First-principles data

| Crystal | Symmetry | System | Functional | Remark | Result | observed |
|---|---|---|---|---|---|---|
| (110)-oriented orthorhombic MgScRhO4 surface | Imma, no. 74 | terminated by a half layer of Mg, with 2 O beneath, from the bulk band edges | HSE06 hybrid DFT | - | surface electron affinity χ 2.41 eV | - |
| monoclinic tungstia (WO3) | P21/c, no. 14 | (102) face, O-terminated, with O and W beneath, from the bulk band edges | HSE06 hybrid DFT | - | surface electron affinity χ 6.72 eV | - |
| (100)-oriented mullite-type YMn2O5 surface | - | O-terminated, with O and Y beneath, from the bulk band edges | HSE06 hybrid DFT | - | surface electron affinity χ 3.40 eV | - |
| (010)-oriented monoclinic LaBiO2Se surface | P21/m, no. 11 | 8.1 Å thick film | r2SCAN meta-GGA | - | surface electron affinity χ 1.79 eV | - |
| (101)-oriented orthorhombic AgGaTeS surface | I212121, no. 24 | Ag-terminated, with S beneath, from the bulk band edges | HSE06 hybrid DFT | - | surface electron affinity χ 4.18 eV | - |
| (101)-oriented tetragonal Ag2InGaTe4 surface | I-4, no. 82 | Te-terminated, with In beneath, from the bulk band edges | HSE06 hybrid DFT | - | surface electron affinity χ 4.29 eV | - |
| (0001)-oriented hexagonal Ba5Er2Al2ZrO13 surface | P63/mmc, no. 194 | terminated by a half layer of BaO, with Al beneath, from the bulk band edges | r2SCAN meta-GGA | 4f levels left out | surface electron affinity χ 1.57 eV | - |
| pinchite (Hg5O4Cl2) | - | (010) face, terminated by a half layer of Hg, with Cl beneath, from the bulk band edges | r2SCAN meta-GGA | - | surface electron affinity χ 6.03 eV | - |
| rhombohedral cesium hexafluoroaurate(V) (CsAuF6) | R-3, no. 148 | (11-20) face, 11.9 Å thick film | r2SCAN+SOC | - | surface electron affinity χ 6.25 eV | - |
| (001)-oriented orthorhombic Y2Cu2O5 surface | Pna21, no. 33 | terminated by a half layer of O, with Cu beneath, from the bulk band edges | r2SCAN meta-GGA | - | surface electron affinity χ 4.20 eV | - |
| (10-14)-oriented rhombohedral CsNdTe2 surface | R-3m, no. 166 | Te-terminated, with CsNd beneath, from the bulk band edges | HSE06 hybrid DFT | 4f levels left out | surface electron affinity χ 2.83 eV | - |
| (11-1)-oriented monoclinic In3GaN4 surface | Cm, no. 8 | InGaN2-terminated, with In2N2 beneath, from the bulk band edges | HSE06 hybrid DFT | - | surface electron affinity χ 5.12 eV | - |
| (102)-oriented tetragonal Sr4Sn3O10 surface | I4/mmm, no. 139 | SnO2-terminated, with SrO, SrO, SnO2 and SrO beneath, from the bulk band edges | r2SCAN meta-GGA | - | surface electron affinity χ 2.66 eV | - |
| (010)-oriented double perovskite Sr2NiUO6 surface | - | terminated by a half layer of O, with a half layer of O and Sr beneath, from the bulk band edges | HSE06 hybrid DFT | - | surface electron affinity χ 3.41 eV | - |
| trigonal nickelous hydroxide (Ni(OH)2) | P-3m1, no. 164 | (01-13) face, terminated by H (out of NiH2), with O, NiH (out of NiH2) and O beneath, from the bulk band edges | r2SCAN+U+rVV10 | - | surface electron affinity χ 0.73 eV | - |
| (010)-oriented monoclinic CaP4O11 surface | P21/c, no. 14 | O-terminated, with O, O, O, P and P beneath, from the bulk band edges | HSE06 hybrid DFT | - | surface electron affinity χ 2.57 eV | - |
| (111)-oriented cubic Tl3NbSe4 surface | I-43m, no. 217 | Se-terminated, with Se beneath, from the bulk band edges | r2SCAN+rVV10 | - | surface electron affinity χ 3.94 eV | - |
| (110)-oriented orthorhombic NiTi2O5 surface | Cmcm, no. 63 | terminated by 2 O, with O beneath, from the bulk band edges | HSE06 hybrid DFT | - | surface electron affinity χ 3.77 eV | - |
| (102)-oriented chalcopyrite zinc silicon nitride surface | - | N-terminated, with Zn2Si2N2 beneath, from the bulk band edges | HSE06 hybrid DFT | - | surface electron affinity χ 2.58 eV | - |
| (100)-oriented tetragonal BeAg2SnTe4 surface | I-42m, no. 121 | 15.1 Å thick film | DFT (PBEsol) | - | surface electron affinity χ 4.57 eV | - |
| tetragonal cadmium(II) selenide (CdSe) | P42/mnm, no. 136 | (101) face, 11.2 Å thick film | MGGAC | - | surface electron affinity χ 4.05 eV | CdSe (P63mc): surface electron affinity = 4.87 eV (photoemission ionisation energy minus band gap) |
| (010)-oriented monoclinic AsOF surface | Cc, no. 9 | AsF-terminated, with O beneath, from the bulk band edges | r2SCAN+rVV10 | - | surface electron affinity χ 2.17 eV | - |
| TlFe2S2 | Cmcm | (150) surface, ending in S over TlFe2, from the bulk band edges | r2SCAN meta-GGA | - | surface electron affinity χ 3.86 eV | - |
| (001)-oriented monoclinic AuAlS2 surface | C2/c, no. 15 | 14.6 Å thick film | HSE12s | - | surface electron affinity χ 3.89 eV | - |
| (001)-oriented triclinic RbH2I3O9 surface | P1, no. 1 | terminated by O (out of HO2), with H beneath, from the bulk band edges | HSE06 hybrid DFT | - | surface electron affinity χ 3.11 eV | - |
| (10-10)-oriented trigonal CdZnSe2 surface | P3m1, no. 156 | ZnSe-terminated, with CdSe beneath, from the bulk band edges | HSE06 hybrid DFT | - | surface electron affinity χ 4.53 eV | - |
| (010)-oriented dittmarite-type NH4CoPO4·H2O surface | - | terminated by 2 H, with N, 2 H and O beneath, from the bulk band edges | r2SCAN+U+rVV10 | - | surface electron affinity χ -0.03 eV | - |
| Hg2Cd2ZnTe5 | I-4m2 | (001) surface, ending in half a plane of Hg over Te and Cd, from the bulk band edges | r2SCAN+rVV10 | - | surface electron affinity χ 4.57 eV | - |
| RuP2O7 | P-1 | (011) surface, ending in half a plane of O over P, half a plane of O and 2 O, from the bulk band edges | HSE06 hybrid DFT | - | surface electron affinity χ 7.23 eV | - |
| (001)-oriented tetragonal Sb2O(SO4)2 surface | P41212, no. 92 | O-terminated, with SbO beneath, from the bulk band edges | r2SCAN meta-GGA | - | surface electron affinity χ 2.37 eV | - |
| MgZn2P2 | - | (11-20) slab, approximately 8 Å thick, indexed in the ordered unit cell, with Be on the outermost Zn sites | HISS+SOC | - | electron affinity χ 3.36 eV | - |
| BaZnSe2 | P42/m | (101) surface, 8.5 Å film | HSE03+SOC | - | surface electron affinity χ 2.96 eV | - |